Computed values

compound; symmetry; system; method; volume [Å³ per atom]; measured
Fe3Be2Ge; P-3m1; -; r2SCAN meta-GGA; 10.8; -
La2NBrCl2; C2/m; -; r2SCAN meta-GGA; 25.5; -
NaCl-type SrS; -; at 2 gigapascals; DFT (PBEsol); 25.8; SrS (Fm-3m) at ambient pressure: volume 27.27 Å³/atom (diffraction)
Li2Al2SiS6; No. 5; -; r²SCANh; 20.3; -